DFT results

Mn5Ga2Al (space group I4/mmm) by r2SCAN -> Fermi-level density of states 0.49 per eV per atom
Ta₅Mo (space group P2/m) by r2SCAN -> ħω_p 5.92 eV, Fermi velocity vF (rms) 4.84 ×10⁵ m/s, λ × ρ0 7.36 ×10⁻¹⁶ Ω m², ħω_p,min 5.86 eV, largest principal value of ωp 6.03 eV, product of resistivity and electron mean free path along the most favourable axis 7.20 ×10⁻¹⁶ Ω m²
Ca₂Pt₄AuGe₃ (space group P4̄m2) by r2SCAN -> closest Pt–Ge contact distance 2.38 Å, closest Pt–Au contact distance 2.68 Å, closest Ca–Pt contact distance 3.12 Å
BaMo₂(P₂O₇)₂ (space group C2/c) by r²SCAN+U -> Ba rms displacement from equilibrium along a, ⟨u_a²⟩^(1/2), at 298 K 0.085 Å, b-axis RMS displacement of Ba at 298 K 0.115 Å, u_rms of Ba along c at 298 K 0.199 Å, Mo rms displacement from equilibrium along a, ⟨u_a²⟩^(1/2), at 298 K 0.064 Å, b-axis RMS displacement of Mo at 298 K 0.067 Å, u_rms of Mo along c at 298 K 0.069 Å
B2 ScRu (space group Pm-3m) by r²SCAN+D4 -> formation enthalpy -0.6 eV atom⁻¹; vs expt.: formation enthalpy -89 kJ/mol (by direct synthesis calorimetry)
manganese tetraphosphide (MnP₄) (space group Cc), n-type carriers by r²SCAN + spin-orbit coupling (remark: The undoped crystal's own electrons and holes change the coefficient by 10 μV/K or more up to 10¹⁸ per cm³ at 600 K and up to 10²⁰ at 900 K, and the second set's often at heavier doping and lower temperature too. Those values, of which some even have their sign reversed, hang on the gap, and on giving electrons and holes the same relaxation time. r2SCAN usually makes a gap too narrow. HSE06 gives these bands a gap of 1.70 eV) -> absolute Seebeck coefficient S(T = 300 K) at doping level N = 1e+18 cm⁻³ -725 μV K⁻¹, absolute Seebeck coefficient S(T = 300 K) at doping level N = 1e+19 cm⁻³ -527 μV K⁻¹, absolute Seebeck coefficient S(T = 300 K) at doping level N = 1e+20 cm⁻³ -329 μV K⁻¹, absolute Seebeck coefficient S(T = 300 K) at doping level N = 1e+21 cm⁻³ -133 μV K⁻¹
bcc metallic lithium, +2.4% uniaxial strain along [001], other dimensions held by OFR2 -> ρ0λ within the basal plane 9.408 10⁻¹⁶ Ω m², (ρλ)_c 9.458 10⁻¹⁶ Ω m², strain energy Es -5.725 meV/atom, applied uniaxial stress (σ > 0 for tension) 0.830 GPa
YMgAlGe₂ (space group P3m1) by r2SCAN -> high-energy cut-off of the phonon spectrum 40 meV
Fe₄ZnC (space group C2/c) by r2SCAN -> saturation magnetisation μ_0M_s 1.67 T, DOS spin polarization at EF -46 %
Sr₂CuAg (space group Amm2) by r2SCAN -> volume 30 Å3/atom
Si(110)–NiSi interface, with H segregation by r²SCAN with HSE06 band edges (remark: this method failed its lab check) -> n-type SBH 0.53 eV, p-type SBH 0.59 eV
Cd₃BeS₃Te (space group R3m) by PBEsol -> lowest zone-center optical phonon frequency (negative if imaginary) 44.75 cm⁻¹